{"formula": "Ba3SrY2Sb2O12", "sg": "R3", "xc": "HSE", "calculated electronic band gap [eV]": 5.81}
{"formula": "LaScMgPt2", "sg": "I-4m2", "xc": "r²SCAN", "calculated electronic band gap [eV]": 0.00}
{"formula": "LiAcPu2N4", "sg": "Cmcm", "xc": "HSE", "calculated electronic band gap [eV]": 0.50}
{"formula": "Cu2PdAlSe4", "sg": "I-42m", "xc": "r²SCAN", "calculated electronic band gap [eV]": 0.00}
{"formula": "Ba4GeSb", "sg": "C2/c", "xc": "HSE", "calculated electronic band gap [eV]": 0.00}
{"formula": "C6H8N6O4", "sg": "P-1", "xc": "HSE", "calculated electronic band gap [eV]": 4.24}
{"formula": "MnS2 (manganese disulphide)", "sg": "C2/m", "xc": "HSE", "calculated electronic band gap [eV]": 0.70, "measured": "MnS2 (Pa-3): band gap = 2.0 eV (approximate value quoted from Zhou et al.)"}
{"formula": "K4Sc3UTe8", "sg": "R-3m", "xc": "r²SCAN+rVV10", "calculated electronic band gap [eV]": 0.13}
{"formula": "RbNaTeF6", "sg": "P312", "xc": "HSE", "calculated electronic band gap [eV]": 5.29}
{"formula": "Ni2UO2(PO4)2", "sg": "C2/m", "xc": "r²SCAN+U", "calculated electronic band gap [eV]": 2.03}
{"formula": "Al3CrO6", "sg": "R32", "xc": "r²SCAN+U", "calculated electronic band gap [eV]": 3.43}
{"formula": "MnV(PO4)2", "sg": "P1", "xc": "r²SCAN+U", "calculated electronic band gap [eV]": 0.52}
{"formula": "TlTiO(PO4) (thallium titanyl phosphate)", "sg": "Pna21", "xc": "HSE", "calculated electronic band gap [eV]": 4.10}
{"formula": "IrBi3", "sg": "Pnma", "xc": "DFT-LDA", "calculated electronic band gap [eV]": 0.00}
{"formula": "Li2Ni3SbO8", "sg": "R-3", "xc": "r²SCAN+U", "calculated electronic band gap [eV]": 0.76}
{"formula": "Li2ScAlO4", "sg": "I-42m", "xc": "mBJ", "calculated electronic band gap [eV]": 6.60}
{"formula": "WMo3S2Te6", "sg": "Imm2", "case": "+0.5% (010) biaxial strain", "xc": "MS2", "calculated electronic band gap [eV]": 0.53}
{"formula": "BeCdSn2SbAs3", "sg": "Cm", "xc": "HSE", "remark": "doubtful: the gap is so narrow that the bands may be crossed or inverted", "calculated electronic band gap [eV]": 0.12}
{"formula": "V3O7 (trivanadium heptaoxide)", "sg": "Pmmn", "xc": "HSE", "calculated electronic band gap [eV]": 2.19}
{"formula": "SrPd2Sn2", "sg": "P21/m", "xc": "r²SCAN", "calculated electronic band gap [eV]": 0.00}
{"formula": "AlB2N3", "sg": "I-4m2", "xc": "HSE12", "calculated electronic band gap [eV]": 4.97}
{"formula": "CdSeO3", "sg": "Pnma", "xc": "HSE", "calculated electronic band gap [eV]": 4.70}
{"formula": "ordered Mg0.75Zn0.25Te", "sg": "P-43m", "xc": "HSE", "calculated electronic band gap [eV]": 2.77}
{"formula": "FeTaNbO6", "sg": "P42nm", "xc": "HSE", "calculated electronic band gap [eV]": 2.14}
{"formula": "GeSi2C3", "sg": "Cm", "case": "+1% (001) biaxial strain", "xc": "DFT-LDA", "calculated electronic band gap [eV]": 0.47}
{"formula": "MgGa2SiN4", "sg": "Pmm2", "xc": "HSE", "calculated electronic band gap [eV]": 2.87}
{"formula": "Zr7In", "sg": "Fm-3m", "xc": "MS-B86bl", "calculated electronic band gap [eV]": 0.00}
{"formula": "CrPS4 (chromium phosphorus tetrasulfide)", "sg": "C2/m", "xc": "HSE", "calculated electronic band gap [eV]": 2.17, "measured": "optical gap = 1.4 eV (optical absorption edge)"}
{"formula": "Co5Fe3", "sg": "Cmmm", "xc": "PBEsol+SOC", "calculated electronic band gap [eV]": 0.00}
{"formula": "Zn2SnGeW2O12", "sg": "P-3", "xc": "evGW0@r²SCAN", "calculated electronic band gap [eV]": 4.10}
{"formula": "Cu10In4Ga5AlS20", "sg": "P1", "xc": "HSE", "calculated electronic band gap [eV]": 1.83}
{"formula": "Zn2In2S5", "sg": "R3m", "case": "after r2SCAN+rVV10 structural relaxation", "xc": "HLE17", "calculated electronic band gap [eV]": 0.28, "measured": "band gap = 2.7 eV (IIIa, 300 K, direct, E perpendicular to c, absorption)"}